r2SCAN+rVV10 gives alumohydrocalcite (CaAl2(CO3)2(OH)4·4H2O) a band gap pressure coefficient of 169 meV/GPa, a calculated hydrostatic deformation potential of the gap (dE_g/dlnV) of -8.27 eV, a calculated direct-gap volume deformation potential a_V of -8.27 eV and a bulk modulus of elasticity of 48.9 GPa.
r2SCAN shifted to the HSE06 gap predicts that AcMgPuO6 in P312 has a n_∞ of 2.13, an electronic part of the relative permittivity (ε_el) of 4.55, a n(589 nm) of 2.24, a long-wavelength birefringence of 0.038, a birefringence Δn at 589 nm of 0.041 and an Abbe number of 12.
DFT-r2SCAN gives monoclinic La5Cu2Ag5 in C2/m, no. 12 an unscreened free-electron (Drude) plasma energy of 2.74 eV, a minimum principal-axis bare plasma energy ħω_p,min of 2.28 eV, an energy of the lowest plasmon mode of 10.74 eV, a plasmonic quality factor −ε_1/ε_2 at 633 nm of 0.95, a solar-weighted absorptance of an optically thick sample of 36 % and a visible light transmittance of a 10 nm film of 43 %.
DFT-r2SCAN gives tetragonal Ba2PdAg3Sn4 in P-4m2, no. 115 a calculated energy gap of 0.0 eV.
r2SCAN0 gives rhombohedral Na3Li(SO4)2·6H2O in R3c, no. 161 a calculated smallest direct band-gap energy E_g,dir of 8.28 eV.
DFT-r2SCAN predicts that LaCu2As2O4Te2 in C2/m has a magnetization M of 0.0 Bohr magnetons per atom.
DFT (LDA) gives rhombohedral PtNi in R-3m, no. 166 an electronic density of states near the Fermi level (within about 0.2 eV) of 1.598 states/eV per atom, an average Fermi velocity of 3.245 10⁵ m/s, a spin polarisation of the electronic states near the Fermi level of -55.23 % and a maximum local spin moment of 0.669 Bohr magnetons. Measurements on Ni0.5Pt0.5 (alloy, Fm-3m) find an ordered moment of 0.28 μB (for Ni, magnetic diffuse neutron scattering).
DFT-r2SCAN predicts that the neutral B_i defect in tetragonal NbRh2Cu in P4/mmm, no. 123 (32-atom cell) has an electronic density of states near the Fermi level (within about 0.4 eV) of 0.578 states/eV per atom.
DFT-r2SCAN predicts that Mg3RhAg2In3 in P-62m has a reflectance at a wavelength of 450 nm of 64 %, a reflectance at a wavelength of 550 nm of 61 %, a reflectance at a wavelength of 633 nm of 60 % and a reflectance at a wavelength of 650 nm of 61 %.
DFT-r2SCAN gives orthorhombic ScFe2Si2 in Pbcm, no. 57 (at 600 K) a median free path ℓ of the phonons that carry heat of 19 nm, a median v_g of heat-carrying phonons of 4.0 km s⁻¹ and a median phonon scattering time for heat-carrying modes of 4.2 ps.
DFT-r2SCAN predicts that orthorhombic Zr3NiPt2ZnGa2 in Amm2, no. 38 has a ρλ along the worst axis of 85.5 ×10⁻¹⁶ Ω m².
r2SCAN+rVV10 gives monoclinic C6H2Cl4 in P21/c, no. 14 a formation energy of -0.1 eV/atom.
r2SCAN shifted to the HSE06 gap predicts that hexagonal BaPdO3 in P63/mmc, no. 194 has an ordinary index n_o at 589 nm (E ⊥ c) of 2.34 and a c-axis refractive index at 589 nm of 2.63.
DFT-r2SCAN predicts that CaF2-type nickel disilicide (-0.75% biaxial strain in the (110) plane) has a ρ(300 K) of 11 micro-ohm cm. In the lab, unstrained NiSi2 (Fm-3m) shows a resistivity of 50 μΩ cm.
r2SCAN with HSE06's shift predicts that a-Ge–Sb–Se (38 at.% Ge, 27 at.% Sb and 35 at.% Se) (remark: a learned potential made the glass) has a n at 1550 nm of 4.430.
r2SCAN+D3 predicts that tetragonal vanadyl molybdate in P4/n, no. 85 (remark: D3 may have made this false) has a unit-cell edge length a of 6.549 Å and a cell length c of 4.219 Å. When VMoO5 (P4/n) is measured, a = 6.608 Å.
r2SCAN+rVV10 gives MgSiAs2(101)/As2S3(010) a work of interfacial separation of 0.61 J/m², a shortest film–substrate distance of 2.46 Å and an interface dipole Δ of -0.55 eV.
DFT-r2SCAN gives hexagonal SrHfSi3O9 in P-6c2, no. 188 a volume of 14 Å³ per atom.
r2SCAN+rVV10 predicts that tetragonal Ba2Te3 in I41/amd, no. 141 has an unscreened free-electron (Drude) plasma energy of 3.12 eV, a minimum principal-axis bare plasma energy ħω_p,min of 0.66 eV, an energy of the lowest plasmon mode of 1.98 eV, a spectral width of the transmission window above the plasmon of 1.04 eV, a solar-weighted absorptance of an optically thick sample of 58 % and a visible light transmittance of a 10 nm film of 92 %.
DFT-r2SCAN predicts that tetragonal BaIrPdIn2 in P4/nmm, no. 129 has an absorptive part of the interband relative permittivity at 3 eV of 8.1 and an absorptive part of the interband relative permittivity at 5 eV of 3.6.
DFT-r2SCAN gives monoclinic Ag2MnSb2S6 in C2/m, no. 12 (remark: without LO-TO splitting) a maximum zone-center phonon frequency (no LO-TO splitting) of 267 cm⁻¹.
DFT-r2SCAN gives weberite-type Na2MgInF7 a nearest-neighbour Mg–F distance of 1.94 Å, a nearest-neighbour In–F distance of 2.05 Å and a nearest-neighbour Na–F distance of 2.21 Å.
DFT-r2SCAN gives rhombohedral CaZn2TeO6 in R3, no. 146 a peak center of the strongest Raman line of 718 cm⁻¹, an area fraction of the most intense Raman line in per cent of 46, a scattering efficiency of the most intense Raman band of 170 ×10⁻⁹ per cm per sr, a total Raman scattering efficiency of 370 ×10⁻⁹ per cm per sr and an average electronic dielectric constant of 3.81.
DFT-HSE06 gives the S_i defect in cubic Hg3ZnS4 in P-43m, no. 215 (remark: further charges may be stable) a (4+/2+) CTL above the VBM of 0.18 eV, a (4+/2+) CTL below the CBM of 0.86 eV, a (2+/0) CTL above the VBM of 0.66 eV and a (2+/0) CTL below the CBM of 0.39 eV.
DFT-r2SCAN gives Sr2MgGa3Ge4 in P-4m2 an abs(C_Q) for Mg of 1.70 MHz and a position of the highest-frequency peak in the magnesium NQR spectrum of 0.509 MHz.
DFT-r2SCAN gives orthorhombic YIrSi2 in Cmcm, no. 63 a ρλ along the worst axis of 40.6 ×10⁻¹⁶ Ω m².
DFT-r2SCAN predicts that a hole trapped by its own lattice distortion in rhombohedral AuOF in R-3, no. 148 has an E_trap of 0.13 eV, a level position above the VBM of 0.45 eV, a strain energy of the distorted lattice of 0.32 eV and a migration barrier of 0.05 eV.
DFT-r2SCAN predicts that rhombohedral Zr2IrZn16 in R3m, no. 160 has a Zr 4d partial density of states at the Fermi level per eV per Zr atom of 0.89, an Ir 5d partial density of states at the Fermi level per eV per Ir atom of 0.43 and a Zn 3d partial density of states at the Fermi level per eV per Zn atom of 0.007.
r2SCAN+U gives monoclinic NaYbFeO3 in C2/m, no. 12 a formation energy of -2.4 eV/atom.
DFT-r2SCAN gives hexagonal Ti3GeN2 in P63/mmc, no. 194 a temperature coefficient of resistivity at 300 K of 0.44 % per K, an electrical resistivity at 77 K of 3.5 micro-ohm cm, an electrical resistivity ρ at 300 K of a 8 nm wire oriented along the most favourable of the three axes of 56 micro-ohm cm, a current-weighted average electron MFP ⟨ℓ⟩ at 300 K of 3.8 nm, a τ_Drude (300 K) of 8.7 fs and an electronic part of the thermal conductivity at 300 K derived from the electrical resistivity via the W–F law of 17 W/m·K.
DFT-r2SCAN gives monoclinic Pd6Si5 in P21/m, no. 11 a 4d orbital population per Pd atom (occupied states) of 9.2, an E_F-referenced center of mass of the occupied Pd 4d partial DOS of -4.32 eV, a 3p orbital population per Si atom (occupied states) of 2.7 and an E_F-referenced center of mass of the occupied Si 3p partial DOS of -4.28 eV.
DFT-r2SCAN predicts that tetragonal V8N in P42/mnm, no. 136 has a reflectance at a wavelength of 450 nm of 54 %, a reflectance at a wavelength of 550 nm of 53 %, a reflectance at a wavelength of 633 nm of 57 % and a reflectance at a wavelength of 650 nm of 58 %.